When K2C2O5N8H2 (Pnna, 76 atoms per cell, 153 K, diffraction) is measured, the unit cell volume is 925.6 Å³, or 12.18 Å³ per atom.
Researchers measured Ce2InGe2 (P4/mbm, Z = 2, diffraction) and found that its unit cell volume is 250.6 Å³, or 25.06 Å³ per atom.
Researchers measured ZnH6C5O4 (P2/c, 64 atoms per cell, 293 K, diffraction) and found that its unit cell volume is 618.3 Å³, or 9.66 Å³ per atom.
When YbRh2Si2 (I4/mmm, Z = 2) is measured, the unit cell volume is 158.2 Å³, or 15.82 Å³ per atom.
When RbReO4 (H0_4 type, I41/a, 24 atoms per cell) is measured, the unit cell volume is 445.6 Å³, or 18.57 Å³ per atom.
When Sb2Te (P-3m1, 9 atoms per cell) is measured, the unit cell volume is 278.7 Å³, or 30.97 Å³ per atom.
Researchers measured SnO2 (tetragonal, P42/mnm, 6 atoms per cell, polycrystal, minority phase in sintered SnTe pellet, powder XRD Rietveld) and found that its unit cell volume is 72.55 Å³, or 12.09 Å³ per atom.
When SmGa2Pd2 (I4/mmm, Z = 2, 298 K, diffraction) is measured, the unit cell volume is 185.2 Å³, or 18.52 Å³ per atom.
When YVO3 (Pnma, Z = 4, diffraction) is measured, the unit cell volume is 222.9 Å³, or 11.14 Å³ per atom.
Researchers measured UO2 (Fm-3m, 12 atoms per cell, diffraction) and found that its unit cell volume is 163.5 Å³, or 13.63 Å³ per atom.
Researchers measured NbSi2 (hexagonal, P6222, Z = 3) and found that its unit cell volume is 132.6 Å³, or 14.73 Å³ per atom.
When NdZnPO (R-3m, hexagonal axes, Z = 6, single crystal, single-crystal X-ray diffraction) is measured, the unit cell volume is 424.3 Å³, or 17.68 Å³ per atom.
When Au2Bi (C15 (Cu2Mg type), Fd-3m, Z = 8, diffraction) is measured, the unit cell volume is 504.4 Å³, or 21.01 Å³ per atom.
When Sr9Fe6F2 (I41, Z = 8, diffraction) is measured, the unit cell volume is 6067 Å³, or 44.61 Å³ per atom.
When PtSn (NiAs type, P63/mmc, 4 atoms per cell) is measured, the unit cell volume is 79.14 Å³, or 19.78 Å³ per atom.
Researchers measured Al7Cu2Fe (tetragonal, β(FeCu), P4/mnc, 40 atoms per cell) and found that its unit cell volume is 597.3 Å³, or 14.93 Å³ per atom.
Researchers measured H4CSIN2 (C2/c, Z = 8, diffraction) and found that its unit cell volume is 1045 Å³, or 14.51 Å³ per atom.
Researchers measured Y3CuSiSe7 (P63, 24 atoms per cell, single crystal, single-crystal X-ray diffraction) and found that its unit cell volume is 543.7 Å³, or 22.66 Å³ per atom.
Researchers measured TiNi (CsCl type, Pm-3m, Z = 1) and found that its unit cell volume is 27.52 Å³, or 13.76 Å³ per atom.
When Pr2Fe17 (rhombohedral, R-3m, hexagonal axes, Z = 3, polycrystal, 300 K, neutron powder diffraction) is measured, the unit cell volume is 795.7 Å³, or 13.96 Å³ per atom.
Researchers measured BaGd2ZnO5 (Pnma, 36 atoms per cell, diffraction) and found that its unit cell volume is 516.8 Å³, or 14.36 Å³ per atom.
Researchers measured K2NaGaAs2 (Ibam, 24 atoms per cell, diffraction) and found that its unit cell volume is 655.5 Å³, or 27.31 Å³ per atom.
When Sc (hexagonal, P63/mmc, 2 atoms per cell) is measured, the unit cell volume is 50.1 Å³, or 25.05 Å³ per atom.
Researchers measured RbCSN (Pbcm, 16 atoms per cell, X-ray diffraction) and found that its unit cell volume is 377.1 Å³, or 23.57 Å³ per atom.